DFT results

formula & space group & method & remark & result & experiment \\
\hline
Be2CsF8Ti & #2 & r²SCAN+U & - & E above hull 11 meV per atom; ρ 3.20 g/cc & - \\
C7H8AgN3O4 & #2 & r²SCAN+rVV10 & - & E above hull 297 meV per atom; E_coh 4.72 eV atom⁻¹; ρ 2.35 g/cc & - \\
C18H34MgN4O14 & #2 & r²SCAN+rVV10 & - & E above hull 88 meV per atom; E_coh 4.59 eV atom⁻¹; ρ 1.49 g/cc & - \\
Ag10Ge4O13 & P-1 & DFT-r2SCAN & - & E above hull 22 meV per atom; E_coh 3.88 eV atom⁻¹; ρ 6.75 g/cc & - \\
Na2O5Si2 & #60 & DFT-r2SCAN & - & E above hull 0.0 meV per atom; E_coh 5.58 eV atom⁻¹; ρ 2.51 g/cc & density = 2.48 g/cm³ (α, high-temperature orthorhombic) \\
AuBr2 & #2 & r²SCAN+rVV10 & - & E above hull 2 meV per atom; E_coh 2.41 eV atom⁻¹; ρ 6.99 g/cc; formation energy with SOC -0.141 eV atom⁻¹ & - \\
Br9Cs3Li2Np & #164 & r²SCAN+rVV10 & - & E above hull 17 meV per atom; E_coh 3.47 eV atom⁻¹; ρ 4.56 g/cc; formation energy with SOC -1.881 eV atom⁻¹ & - \\
CsC2AsH6Se2 & #15 & DFT-r2SCAN & - & E above hull 70 meV per atom; E_coh 3.50 eV atom⁻¹; ρ 2.96 g/cc & - \\
BaPbHgCl6 & P-31c & r²SCAN+rVV10 & - & E above hull 91 meV per atom; E_coh 3.24 eV atom⁻¹; ρ 4.39 g/cc; formation energy with SOC -1.649 eV atom⁻¹ & - \\
C10H12AgF4N2NbO3 & Cmme & r²SCAN+rVV10 & - & E above hull 194 meV per atom; E_coh 4.91 eV atom⁻¹; ρ 2.31 g/cc & - \\
Ag3Mg2O6Sb & #151 & DFT-r2SCAN & - & E above hull 0.0 meV per atom; E_coh 4.25 eV atom⁻¹; ρ 6.32 g/cc; formation energy with SOC -1.612 eV atom⁻¹ & - \\
Ba3CuO9Ta2 & #12 & r²SCAN+U & - & E above hull 0.0 meV per atom; ρ 7.90 g/cc; formation energy with SOC -3.059 eV atom⁻¹ & - \\
K2Se5 & #19 & r²SCAN+rVV10 & - & E above hull 8 meV per atom; E_coh 2.88 eV atom⁻¹; ρ 3.87 g/cc & - \\
BaAgF5 & C2/c & DFT-r2SCAN & - & E above hull 35 meV per atom; E_coh 3.81 eV atom⁻¹; ρ 5.28 g/cc & - \\
Nd2O6Te & #19 & DFT-r2SCAN & 4f levels left out & E above hull 0.0 meV per atom; ρ 6.54 g/cc; formation energy with SOC -2.691 eV atom⁻¹ & formation enthalpy = -2426 kJ/mol (at 298 K, from vapour pressures and drop calorimetry) \\
Ac2Ge2O7 & #1 & DFT-r2SCAN & - & E above hull 0.0 meV per atom; E_coh 5.97 eV atom⁻¹; ρ 7.00 g/cc; formation energy with SOC -2.813 eV atom⁻¹ & - \\
gamma-eucryptite (AlLiO4Si) & - & DFT-r2SCAN & - & E above hull 29 meV per atom; E_coh 6.04 eV atom⁻¹; ρ 2.60 g/cc & AlLiO4Si (low eucryptite, trigonal): density = 2.67 g/cm³ (293 K) \\
I6MnPa & #12 & r²SCAN+U+rVV10 & - & E above hull 30 meV per atom; ρ 5.41 g/cc; formation energy with SOC -0.974 eV atom⁻¹ & - \\
ordered Na2Se0.5S0.5 & #123 & DFT-r2SCAN & - & E above hull 4 meV per atom; E_coh 2.90 eV atom⁻¹; ρ 2.29 g/cc & - \\
AuIrTe2 & R-3m & r²SCAN+rVV10 & - & E above hull 124 meV per atom; E_coh 4.24 eV atom⁻¹; ρ 9.99 g/cc; formation energy with SOC -0.100 eV atom⁻¹ & - \\
KErSnBr6 & P312 & r²SCAN+rVV10 & 4f levels left out & E above hull 25 meV per atom; ρ 4.15 g/cc; formation energy with SOC -1.649 eV atom⁻¹ & - \\
CrPS4 & P-1 & r²SCAN+rVV10 & - & E above hull 48 meV per atom; E_coh 3.84 eV atom⁻¹; ρ 2.68 g/cc & CrPS4 (C2): density = 2.88 g/cm³ (directly measured density) \\
Tl2Ac2HfS6 & C2/m & r²SCAN+rVV10 & - & E above hull 114 meV per atom; E_coh 5.11 eV atom⁻¹; ρ 6.19 g/cc; formation energy with SOC -1.671 eV atom⁻¹ & - \\
Hg3ZrSe2F6 & P-3m1 & DFT-r2SCAN & - & E above hull 0.0 meV per atom; E_coh 3.74 eV atom⁻¹; ρ 6.87 g/cc; formation energy with SOC -2.291 eV atom⁻¹ & - \\